r²SCAN+rVV10 gives RbMgAuSe2 [Cmme] (at 300 K) a lattice thermal conductivity (κl) along [100] of 0.99 W/mK, a lattice contribution to the b-axis thermal conductivity of 0.42 W/mK and a κL along c of 0.55 W/mK.

r²SCAN, from the elastic constants gives zircon-type ZrSiO4 a longitudinal sound velocity vl (polycrystalline average) of 8.91 km/s, a shear-wave speed in the polycrystal of 4.79 km/s and an elastic Debye temperature of 708 K. Measurements on it find a longitudinal speed of sound of 8.935 km/s (zircon, single crystal, 298 K, Hill average from single-crystal elastic constants, ultrasonic pulse), a transverse speed of sound of 4.828 km/s (zircon, single crystal, 298 K, Hill average from single-crystal elastic constants, ultrasonic pulse) and a Debye temperature of 718 K (single crystal, from elastic constants, mean sound speed from measured single-crystal elastic constants).